First-principles data

When Ca12Al14O33 (I-4, #82) (single point on the r2SCAN geometry) is calculated with DD-r2SCANH, the calculated band gap is 4.93 eV. In the lab, Ca12Al14O33 (C12A7, I-43d) shows a band gap of 7.0 eV.
We ran DD-RSH-CAM on ScGa2AlN4 (P3m1) (-4.5% biaxial strain in the (0001) plane, other dimensions held) and found that its calculated band gap is 4.48 eV.
When Ca5As3F (I4/mcm) is calculated with r2SCAN meta-GGA, the Pugh's ductility index (B/G) is 1.57, the speed of sound (longitudinal) is 5.21 km s⁻¹, the shear sound velocity is 3.06 km s⁻¹, the Debye sound velocity vD is 3.39 km s⁻¹, the Debye temperature TD is 351 K and the κ_min is 0.76 W/m-K.
When Li3Au3In2 (R3m) is calculated with r2SCAN meta-GGA, the plasma frequency is 6.44 eV, the square root of the mean-square Fermi velocity is 10.2 ×10⁵ m/s, the figure of merit ρ0λ is 12.6 ×10⁻¹⁶ Ω m², the plasma frequency along the direction where it is lowest is 5.61 eV, the largest intraband plasma frequency is 6.82 eV and the product of resistivity and electron mean free path along the most favourable axis is 11.4 ×10⁻¹⁶ Ω m².
We ran r2SCAN meta-GGA on V5Cr (Cmmm, #65) and found that its wavelength at the reflectance minimum is 430 nm and its reflectance R(λ_dip) is 52 %.
We ran r2SCAN meta-GGA on SrHfCu4Al2 (P-6m2, #187) and found that its reflectivity at 450 nm is 48 %, its reflectivity at 550 nm is 54 %, its reflectivity at 633 nm is 49 % and its reflectivity at 650 nm is 50 %.
When ScSe (P-6m2, #187) is calculated with HSE06 hybrid DFT, the calculated band gap is 0.00 eV.
We ran r2SCAN meta-GGA on Y3CuO6 (P-1, #2) and found that its compression modulus is 151 GPa.
We ran r2SCAN meta-GGA on CoNi5 (P-6m2, #187) and found that its reflectivity at 450 nm is 67 %, its reflectivity at 550 nm is 70 %, its reflectivity at 633 nm is 69 % and its reflectivity at 650 nm is 70 %.
When Al on Mg's site in Ba3MgSb2O9 (P63/mmc) is calculated with r2SCAN with HSE06 band edges, the no. of unpaired electrons for defect charge +1 is 0.00, the no. of unpaired electrons for defect charge 0 is 1 and the no. of unpaired electrons for defect charge -1 is 0.00.
When CoIrPt4Al8 (C2/m) (-1.6% biaxial strain in the (010) plane) is calculated with HSE06 hybrid DFT, the N(E) within ~0.4 eV of EF is 0.127 states/eV per atom, the E_strain is 8.354 meV atom⁻¹ and the mean in-plane stress σ∥ (positive = tensile) is -5.835 GPa.
When CaIr2B2 (Fddd, #70) is calculated with DFT-LDA, the N(E) within ~0.2 eV of EF is 0.170 states/eV per atom.
When In vacancy in InGaN2 (I-42d) (in equilibrium with the phases into which the crystal would decompose) is calculated with r2SCAN with HSE06 band edges (remark: further charges may be stable), the E_f(q = +3, EF = E_VBM) is 3.62 eV, the E_f(q = +2, EF = E_VBM) is 4.56 eV, the E_f(q = +1, EF = E_VBM) is 5.54 eV, the E_f(q = -1, EF = E_VBM) is 7.26 eV, the E_f(q = -2, EF = E_VBM) is 8.98 eV and the E_f(q = -3, EF = E_VBM) is 10.84 eV.
When In33.9Ge5.1O61 glass is calculated with r2SCAN+rVV10 (remark: a learned potential made the glass), the high-frequency dielectric constant is 4.31 and the εs is 15.0.
We ran r2SCAN meta-GGA on Bi3In5S12 (C2/m, #12) and found that its clamped-ion dielectric permittivity ε(∞) is 8.85, its ionic dielectric constant is 34.3, its refractive index n is 2.98, its n_max − n_min is 0.200, its reflectance R (hν < Eg) is 0.247 and its clamped-ion polarisability is 81.3 Å³ per formula unit.
We ran r2SCAN+rVV10 shifted to the HSE06 gap on RbAgRuBr6 (C2, #5) and found that its static refractive index n(0) is 2.28, its clamped-ion dielectric permittivity ε(∞) is 5.21, its refractive index at 589 nm is 2.03, its birefringence in the long-wavelength limit is 0.384, its optical anisotropy Δn (589 nm) is 0.163 and its optical absorption edge at 1 μm⁻¹ (direct transitions only) is 1.31 eV.
When Fe8Ag (I4/mmm) (-3.6% biaxial strain in the (001) plane) is calculated with DFT (PBEsol), the net magnetization is 2.16 μB/atom.
We ran PET-OMAD-S (machine-learned potential) on AuAgTe4 (P2/c) (remark: without LO-TO splitting) and found that its highest-frequency Γ mode without LO–TO splitting is 163 1/cm. Experimentally, it has a highest zone-centre phonon of 158 cm⁻¹ (300 K, polarized Raman).
When Sr2Au4InGa3 (P-4m2, #115) is calculated with r2SCAN meta-GGA, the compression modulus is 75 GPa.
We ran HSE06 hybrid DFT on MgZnSi2As4 (I-4, #82) and found that its clamped-ion dielectric permittivity ε(∞) is 9.42, its refractive index n is 3.07, its n_max − n_min is 0.036, its reflectance R (hν < Eg) is 0.259 and its clamped-ion polarisability is 31.6 Å³ per formula unit.
We ran r2SCAN meta-GGA on NbMo (Imma, #74) and found that its ρλ product along the least favorable axis is 8.35 ×10⁻¹⁶ Ω m².
We ran r2SCAN meta-GGA on Cu4PtO5 (P2/m) and found that its phonon cut-off frequency ν_max is 661 1/cm, its phonon band centre is 336 1/cm, its Debye temperature from the mean phonon frequency is 646 K, its widest phononic band gap is 0 1/cm, its zero-point energy is 62.6 meV atom⁻¹ and its gravimetric heat capacity at constant volume (298 K) is 0.369 J g⁻¹ K⁻¹.
When Rb2BiNpSe4 (P2/m, #10) is calculated with r2SCAN+rVV10, the maximum integrated spin magnetization within an atomic sphere is 3.74 μB.
We ran HSE06 hybrid DFT on VHfTaO6 (P42nm, #102) and found that its net magnetization is 0.22 μB/atom.
We ran r2SCAN + SOC on conduction-band electrons in AlTaO4 (Pnc2, #30) (remark: The electrons are so heavy that they may hop rather than move in bands, which the calculation assumes) and found that its highest power factor normalised by the relaxation time at 300 K is 16 ×10¹⁰ W/(m K² s), its highest power factor normalised by the relaxation time at 600 K is 19 ×10¹⁰ W/(m K² s) and its highest power factor normalised by the relaxation time at 900 K is 18 ×10¹⁰ W/(m K² s).
When rosiaite-type CaSb2O6 is calculated with PET-OMat-S+D3(BJ) (machine-learned potential), the volume per atom is 13.5 Å3/atom. When CaSb2O6 (P-31m) is measured, the volume is 13.27 Å³/atom (294 K, diffraction).
We ran r2SCAN+rVV10 on La4SbTe2Se (P2/m, #10) (for T = 300 K) and found that its median free path ℓ of the phonons that carry heat is 60 nm, its median heat-carrier speed is 2.2 km s⁻¹ and its median lifetime of heat-carrying phonons is 25 ps.
We ran DFT-LDA on SnHf2SiO8 (P2/m, #10) (remark: doubtful: it includes the strain energy of another functional's geometry) and found that its formation enthalpy is -3.13 eV/atom.
When BaCoSi2 (R-3m, #166) is calculated with r2SCAN meta-GGA, the Re εr at 633 nm wavelength is -0.80 and the ε2 at 633 nm is 8.5.
When CoPd2Al3 (P4/mmm, #123) is calculated with DFT-LDA, the N(E) within ~0.4 eV of EF is 0.426 states/eV per atom, the spin polarization near EF is 2.90 % and the largest local magnetic moment (spin contribution) is 0.285 μB.
We ran r2SCAN + SOC on InGaTe3 (Cc) (remark: The undoped crystal's own electrons and holes change the coefficient by 10 μV/K or more up to 10¹⁸ per cm³ at 900 K, and the second set's often at heavier doping and lower temperature too. Those values hang on the gap, and on giving electrons and holes the same relaxation time. r2SCAN usually makes a gap too narrow. HSE06 gives these bands a gap of 1.18 eV) and found that its carrier concentration n = p in the undoped material at 600 K is 1.3e+16 cm⁻³ and its carrier concentration n = p in the undoped material at 900 K is 4.5e+17 cm⁻³.
When CaB4S7 (Pmn21, #31) (for T = 300 K) is calculated with r2SCAN meta-GGA, the upper cut-off frequency enclosing 50% of the integrated spectral thermal conductivity κ(ω) is 134 1/cm and the upper cut-off frequency enclosing 90% of the integrated spectral thermal conductivity κ(ω) is 345 1/cm.